{"compound": "Cu3GaAl2Se6", "space_group": "C2, No. 5", "system": "Al-site Mg, site 2b at 0 0.75 0.5", "method": "r2SCAN with HSE06 band edges", "(0/-) charge transition level above the VBM [eV]": 0.08, "(0/-) charge transition level below the CBM [eV]": 1.83}
{"compound": "La3NpP2N8", "space_group": "P-3m1, No. 164", "method": "DFT-r2SCAN", "hull distance [meV/atom]": 26, "cohesive energy Ec [eV atom⁻¹]": 5.76, "density ρ [g/cm³]": 7.05, "formation energy E_f calculated with spin–orbit coupling (SOC) [eV atom⁻¹]": -1.390}
{"compound": "Fe3Co4Pd", "space_group": "Pm, No. 6", "system": "-0.75% biaxial strain in the (001) plane", "method": "DFT-PBEsol", "length of lattice vector a [Å]": 5.627, "b lattice parameter [Å]": 2.756, "unit-cell parameter c [Å]": 5.856, "density ρ [g/cm³]": 9.321, "average nearest-neighbor distance ⟨dNN⟩ [Å]": 2.403, "d_min(Pd–first shell) [Å]": 2.536}
{"compound": "MgAl2O4 spinel", "measured": "highest zone-centre phonon = 782 cm⁻¹ (cubic spinel, single crystal, Raman spectroscopy)", "method": "revPBE", "remark": "without LO-TO splitting", "ω_max(Γ) [cm-1]": 723}
{"compound": "Zn3(HPO4)(SeO3)2·H2O", "space_group": "P-1, No. 2", "method": "DFT-r2SCAN", "slope of Eg versus pressure [meV/GPa]": -45.2, "calculated slope of Eg versus the natural logarithm of volume [eV]": 2.63, "calculated derivative of the smallest direct gap with respect to ln V [eV]": 2.78, "inverse volume compressibility [GPa]": 58.2}
{"compound": "ZrAg4", "space_group": "I4/m, No. 87", "method": "DFT-r2SCAN", "ε1 at 633 nm": -4.8, "optical dielectric constant (imaginary part, 633 nm)": 20}
{"compound": "KNaRu2O8", "space_group": "C2/m, No. 12", "method": "DFT-HSE06", "calculated minimum vertical gap between the valence and conduction bands [eV]": 1.19}
{"compound": "Ti3Se4", "space_group": "P6_3/m, No. 176", "method": "DFT-r2SCAN", "cell volume per atom [Å³/atom]": 21.8}
{"compound": "PuMoB4", "space_group": "Pbam, No. 55", "method": "DFT-r2SCAN", "⟨V_Bader⟩(Pu) [Å^3]": 17.0, "⟨V_Bader⟩(Mo) [Å^3]": 12.8, "⟨V_Bader⟩(B) [Å^3]": 8.6}
{"compound": "Ba3NiTa2O9", "space_group": "P-3m1, No. 164", "method": "HSEsol", "calculated Eg [eV]": 4.83}
{"compound": "In3Mo15S19", "space_group": "P2_1/m, No. 11", "method": "DFT-r2SCAN", "remark": "the magnetic order is undecided", "maximum atomic magnetic moment μ_max [μ_B]": 0.09, "μ_0M_s [T]": 0.01, "absolute DOS spin polarization at EF [%]": 8, "ferromagnetic stabilization energy relative to the lowest competing magnetic order [meV per magnetic atom]": 1}
{"compound": "Zr4NbZn5", "space_group": "P4/mmm", "system": "(110) surface, 9.5 Å film", "method": "DFT-PBEsol", "calculated Eg [eV]": 0.00}
{"compound": "α-Na3PO4", "method": "DFT-HSE06", "calculated minimum vertical gap between the valence and conduction bands [eV]": 6.18, "calculated SOC-corrected band gap [eV]": 6.18}
{"compound": "C16H16N2O5S", "space_group": "P-1", "method": "r2SCAN+rVV10", "n(N 2p) per atom summed over filled states": 3.9, "VBM-referenced center of mass of the occupied N 2p partial DOS [eV]": -5.50, "n(S 3p) per atom summed over filled states": 1.5, "VBM-referenced center of mass of the occupied S 3p partial DOS [eV]": -7.67}
{"compound": "Ru8Ag", "space_group": "I4/mmm, No. 139", "system": "on the lattice of Ni8Ag", "method": "PBEsol+DMFT", "largest long-lived d-shell local moment in the paramagnetic state [μ_B]": 0.067, "largest instantaneous d-electron local moment [μ_B]": 1.526, "mass enhancement m*/m": 1.146}
{"compound": "LaInSe2", "space_group": "R-3m, No. 166", "method": "DFT-PBEsol", "bulk modulus B [GPa]": 38}
{"compound": "Ti2Pt4Cu3", "space_group": "C2/m, No. 12", "method": "DFT-r2SCAN", "density of states at the Fermi level [per eV per atom]": 0.47}
{"compound": "Ti3Sn7O20", "space_group": "Cmmm, No. 65", "system": "Sn-site Al, site 2c at 0.5 0 0.5", "method": "r2SCAN with HSE06 band edges", "remark": "further charges may be stable", "full width at half maximum of the emission band at 300 K for electron capture at charge 0 [eV]": 0.68}
{"compound": "FePd6Cu5", "space_group": "Cmmm", "method": "DFT-r2SCAN", "elastic constant C44 [GPa]": 105, "elastic constant C55 [GPa]": 103, "elastic constant C66 [GPa]": 17.9}
{"compound": "4H-SiC", "space_group": "P6_3mc, No. 186", "system": "complex formed by a vacancy on the C sublattice and Si-site Ge", "method": "DFT-HSE06", "remark": "shallow levels aren't counted", "highest charge state in which the defect is stable [e]": 2, "minimum stable defect charge q [e]": -2}
{"compound": "Ba3Mg2Zn", "space_group": "P4/mmm", "method": "PET-OMAD-S (machine-learned potential)", "minimum optical phonon frequency ω_min at the Γ point (imaginary modes negative) [cm-1]": 45.90}
{"compound": "TlCuF3", "space_group": "I4/mcm, No. 140", "method": "DFT-r2SCAN", "magnetization M [μB/atom]": 0.00}
{"compound": "Cu2MgSnTe4", "space_group": "I-4, No. 82", "method": "r2SCAN+rVV10", "square root of the per-axis mean-square displacement (MSD) of Cu at 298 K [Å]": 0.138, "square root of the per-axis mean-square displacement (MSD) of Mg at 298 K [Å]": 0.134, "square root of the per-axis mean-square displacement (MSD) of Sn at 298 K [Å]": 0.113, "square root of the per-axis mean-square displacement (MSD) of Te at 298 K [Å]": 0.115}
{"compound": "γ-Zn3(PO4)2", "method": "r2SCAN shifted to the HSE06 gap", "refractive index (589 nm, 54° from c)": 1.63, "n (E ∥ b, λ = 589 nm)": 1.67, "refractive index for 589 nm light polarised at an angle of 24° to the a-axis": 1.67}
{"compound": "KSn2VF8", "space_group": "P-1", "method": "r2SCAN+U+rVV10", "n(K 3p) per atom summed over filled states": 6.0, "VBM-referenced center of mass of the occupied K 3p partial DOS [eV]": -12.49, "n(Sn 5s) per atom summed over filled states": 1.7, "VBM-referenced center of mass of the occupied Sn 5s partial DOS [eV]": -4.16, "n(Sn 5p) per atom summed over filled states": 0.9, "VBM-referenced center of mass of the occupied Sn 5p partial DOS [eV]": -4.53}
{"compound": "non-crystalline 88.3SiO2-11.7K2O (mol%)", "method": "r2SCAN+rVV10", "remark": "a learned potential made the glass; this method failed its lab check; its conductivities tend to be low", "Allen-Feldman thermal conductivity at 300 K [W m⁻¹ K⁻¹]": 0.789, "thermal diffusivity α at 300 K [mm²/s]": 0.469}
{"compound": "Nd2CuInS5", "space_group": "Pnma", "system": "(101) surface", "method": "DFT-r2SCAN", "remark": "4f levels left out", "VBM depth below vacuum [eV]": 5.17}
{"compound": "CuPSe2", "space_group": "Pnma, No. 62", "method": "DFT-HSE06", "calculated Eg [eV]": 0.00}
{"compound": "ZnMnCr4Te8", "space_group": "F-43m, No. 216", "method": "r2SCAN+rVV10", "mean atoms-in-molecules (AIM) charge on Zn [e]": 0.59, "mean atoms-in-molecules (AIM) charge on Mn [e]": 0.95, "mean atoms-in-molecules (AIM) charge on Cr [e]": 1.04, "mean atoms-in-molecules (AIM) charge on Te [e]": -0.71}
{"compound": "Bi2Te3(0001) covered by AuSn4(001)", "method": "r2SCAN+rVV10", "remark": "this method failed a lab check: work of separation", "work of separation W_sep [J m-2]": 0.38}
{"compound": "Sr2FeZrO6", "space_group": "P4/mmm, No. 123", "method": "r2SCAN+U", "unscreened plasma energy of the conduction electrons [eV]": 2.10, "minimum Drude plasma frequency over polarization directions [eV]": 1.46, "lowest plasmon frequency [eV]": 1.19, "width Δ(ħω) of the transparency band above the plasmon [eV]": 0.94, "solar absorptance of an opaque sample [%]": 80, "visible light transmittance of a 10 nm film [%]": 81}
{"compound": "Sr2CrO4", "space_group": "P2_1/c, No. 14", "method": "r2SCAN+U", "nearest-neighbour Cr–O distance [Å]": 1.73, "nearest-neighbour Sr–O distance [Å]": 2.41}